First-principles data

| compound | space group | case | functional | remark | result | measured |
|---|---|---|---|---|---|---|
| Zn3N2 | P63/mmc | no spin | r2SCAN meta-GGA | - | crystallographic density D_x 6.40 g/cm3; cohesive energy of the solid 2.81 eV atom⁻¹; density of states at the Fermi energy 0.004 per eV per atom | Zn3N2 (cubic D5_3 type, Ia-3): density 6.22 g/cm³ |
| ZnCu2GeSe4 | I-4 | temperature: 300 | Boltzmann equation in r²SCAN | - | r²SCAN-calculated mean κ_ph at 300 K 6.4 W m-1 K-1; lattice contribution to the thermal conductivity along the least conducting axis at 300 K, calculated by solving the BTE with the r²SCAN functional 6.38 W m-1 K-1; max-to-min anisotropy ratio of the phonon thermal conductivity at 300 K from r²SCAN BTE calculations 1.01; mean fractional phonon linewidth at T = 300 K from r²SCAN Boltzmann transport calculations 2.18 %; r2SCAN BTE coherent share of κ_lat at 300 K 2.02 % | ZnCu2GeSe4 (phase not stated): thermal conductivity 3.21 W/(m K) (300 K) |
| Ca3Cu2O5 | Immm | - | r2SCAN meta-GGA | - | largest local spin moment inside an integration sphere 0.48 μB | - |
| MnPdAuIn | F-43m | - | r2SCAN meta-GGA | - | DOS(E_F) (with SOC) 0.36 per eV per atom | - |
| HfRb4Te4 | I-42m | - | HSE06 hybrid DFT | - | enthalpy of formation -1.09 eV atom⁻¹ | - |
| Ni4La2GeAs3 | P-4m2 | - | r2SCAN meta-GGA | - | G 58.0 GPa; Young's modulus 150 GPa; Poisson's ratio ν 0.30; crystallographic density D_x 7.93 g/cm3; bulk modulus 124 GPa; universal elastic anisotropy (A_U) 0.15 | - |
| RbF(100) on top of K2S3(100) | - | - | r²SCAN+rVV10 | - | ideal work of separation 0.128 J m⁻²; shortest film–substrate distance 2.93 Å; interface dipole potential step ΔV -0.571 eV | - |
| ordered Mg0.75Hg0.25O | Cmmm | Hg vacancy (V_Hg), chemical potentials set by the host's decomposition products | r²SCAN with HSE06 band edges | further charges may be stable | E_form (E_F at midgap) 0.39 eV | - |
| Heusler InAg2Tb (1 1 1) surface | - | outermost layer half a plane of In, subsurface Ag | r2SCAN meta-GGA | - | outward shift δz of outer In atoms with respect to mid-slab -0.27 Å | - |
| WFe4 | I4/mmm | - | r2SCAN meta-GGA | - | density of states within about 0.2 eV of the Fermi energy 0.638 states/eV per atom; spin polarisation in the vicinity of the Fermi level 10.83 %; highest spin magnetic moment among all atomic sites 2.780 μB | - |
| W(110) on SrF2(111) (fluorite structure) | - | - | r²SCAN+rVV10 | - | interface spacing 2.19 Å | - |
| KFeMo2O8 | C2/c | - | r²SCAN+U | - | stiffness matrix element C11 89.2 GPa; stiffness matrix element C12 26.5 GPa; stiffness matrix element C13 16.3 GPa; stiffness matrix element C22 56.5 GPa; stiffness matrix element C23 30.4 GPa; stiffness matrix element C33 24.1 GPa | - |
| Ga2Ca5Sb6 | Pbam | - | r²SCAN + spin-orbit coupling | The undoped crystal's own electrons and holes change the coefficient by 10 μV/K or more up to 10¹⁹ per cm³ at 300 K, up to 10²⁰ at 600 K and up to 10²⁰ at 900 K, and the second set's often at heavier doping and lower temperature too. Those values, of which some even have their sign reversed, hang on the gap, and on giving electrons and holes the same relaxation time. r2SCAN usually makes a gap too narrow. HSE06 gives these bands a gap of 0.30 eV | intrinsic σ/τ at 300 K 0.52 ×10¹⁸ per Ω m s; intrinsic σ/τ at 600 K 3.2 ×10¹⁸ per Ω m s; intrinsic σ/τ at 900 K 6.7 ×10¹⁸ per Ω m s | - |
| Cr5V4Nb | P4/mmm | - | r2SCAN meta-GGA | - | average volume of niobium atoms by Bader partitioning 15.7 Å³; average volume of vanadium atoms by Bader partitioning 11.7 Å³; average volume of chromium atoms by Bader partitioning 14.1 Å³ | - |
| AgNaCl5 | C2/c | - | r²SCAN+rVV10 | - | plasma frequency 1.42 eV; v_F,rms 4.54 ×10⁵ m/s; ρ·λ 120 ×10⁻¹⁶ Ω m²; lowest Drude plasma frequency 0.21 eV; ħω_p (max) 2.39 eV; electrical resistivity times electron mean free path (ρ·λ) for transport along the best axis 44.0 ×10⁻¹⁶ Ω m² | - |
| C13H13F2NO5 | P-1 | - | r²SCAN+rVV10 | - | nearest-neighbour C–H distance 1.08 Å; nearest-neighbour C–O distance 1.21 Å; nearest-neighbour O–N distance 1.23 Å; nearest-neighbour C–F distance 1.36 Å; nearest-neighbour spacing d(C–C) 1.37 Å | - |
| largely disordered BaCr/HfSiO4 stack, with 2 interfacial O atoms per nm² | - | - | r2SCAN meta-GGA | a learned potential made the glass; this method failed its lab check | effective work function 3.407 eV | - |
| C | Fd-3m | O-Sn pair (O_C–Sn_C) | HSE06 hybrid DFT | shallow levels aren't counted | maximum stable defect charge q 2 e; lowest stable charge state -2 e | - |
| Cs4B9S9 (0 0 1) surface | P-1 | outermost layer Cs, subsurface S and Cs, from the bulk band edges | HSE06 hybrid DFT | - | surface ionisation energy 5.07 eV | - |
| β-Ga2O3 | C2/m | Be-C pair (Be_Ga–C_O) | HSE06 hybrid DFT | - | metastable charge-state transition level (4+/3+) referenced to the VBM 1.45 eV; metastable charge-state transition level (4+/3+) under the CBM 2.73 eV; metastable charge-state transition level (3+/2+) referenced to the VBM 3.34 eV; metastable charge-state transition level (3+/2+) under the CBM 0.84 eV; metastable charge-state transition level (2+/1+) referenced to the VBM 2.54 eV; metastable charge-state transition level (2+/1+) under the CBM 1.64 eV | - |
| ZrTe | R-3m | - | r2SCAN meta-GGA | - | crystallographic density D_x 6.94 g/cm3; cohesive energy of the solid 4.88 eV atom⁻¹; density of states at the Fermi energy 0.283 per eV per atom | - |
| TaSnTi2O8 | Cmmm | 119Sn Mössbauer spectroscopy | r2SCAN meta-GGA | - | Sn isomer shift relative to CaSnO3 or SnO2 0.24 mm/s; ΔE_Q(Sn) 0.79 mm/s; zz component of the Sn electric-field-gradient tensor in its principal axis system -8.83 ×10²¹ V/m²; electric field gradient asymmetry η at the tin nucleus 0.71 | - |
| LaCa2SrS4 | P2/m | - | r2SCAN meta-GGA | - | plasma frequency 3.24 eV; v_F,rms 6.24 ×10⁵ m/s; ρ·λ 29.4 ×10⁻¹⁶ Ω m²; lowest Drude plasma frequency 2.99 eV; ħω_p (max) 3.45 eV; electrical resistivity times electron mean free path (ρ·λ) for transport along the best axis 26.6 ×10⁻¹⁶ Ω m² | - |
| CaScAs | I4/mmm | - | r2SCAN meta-GGA | - | volume-specific absorption cross-section σ_abs/V of a small sphere in H₂O (400–700 nm) 8.3 μm²/μm³; volume-specific absorption cross-section σ_abs/V of a small sphere in H₂O (700–1350 nm) 9.4 μm²/μm³ | - |
| Al2Ca | R-3m | - | TM | doubtful: it relaxed to a cell whose proportions differ from the given one's by over 8% | volume per atom 23.1 Å3/atom | Al2Ca (Fd-3m): volume 21.49 Å³/atom (diffraction) |
| Zr5Te4 (1 0 1) surface | I4/m | film 14.3 angstroms in thickness | HSE06 hybrid DFT | doubtful: it includes the strain energy of another functional's geometry | surface energy per unit area 1.24 J m⁻² | - |
| TlSr2 | P-62m | - | r2SCAN meta-GGA | - | net magnetization 0.24 μ_B/atom | - |
| stringhamite (CaCuSiO4·H2O) | - | - | HSE06 hybrid DFT | - | calculated minimum vertical gap between the valence and conduction bands 4.20 eV | - |
| Ru7Ta | P-6m2 | - | r2SCAN meta-GGA | - | DOS(E_F) (with SOC) 1.01 per eV per atom; SOC-corrected cohesive energy 6.38 eV atom⁻¹ | - |
| Rh2Ba6Te | P-31m | - | r2SCAN meta-GGA | - | net magnetization 0.07 μ_B/atom | - |
| K3TcO2C4N4 | P-1 | - | r2SCAN meta-GGA | - | K 3p orbital occupancy per atom 6.0; occupied K 3p band center relative to the valence band maximum -11.74 eV; Tc 4d orbital occupancy per atom 5.0; occupied Tc 4d band center relative to the valence band maximum -3.22 eV; C 2p orbital occupancy per atom 2.5; occupied C 2p band center relative to the valence band maximum -3.06 eV | - |
| Ca2Mg3Pt2In | Cm | - | r2SCAN meta-GGA | - | hyperbolic window width 0.00 eV; average interband contribution to Im(ε) in the 800–2500 nm range 36 | - |